Calculated properties

a Pourbaix diagram (r²SCAN+U, with tabulated energies of ions and oxides) predicts that 2H-BaMnO₃ in P6₃/mmc has a largest share of its atoms other than O and H that dissolve or leave as gas at pH 14 from 0.6 to 1.5 V of 100 %, a volume of the solids with oxygen that it turns into where it is least stable at pH 14 from 0.6 to 1.5 V, over its own of 0.00 and a largest driving force to decompose in water at pH 14 from 0.6 to 1.5 V of 0.14 eV per atom.